DFT results

According to r²SCANh, LiNbO3-type magnesium titanium trioxide has an energy of formation of -3.25 eV/atom. Experiment gives MgTiO3 (R-3) a formation enthalpy of -1570 kJ/mol (298 K, Kubaschewski's thermochemical tables).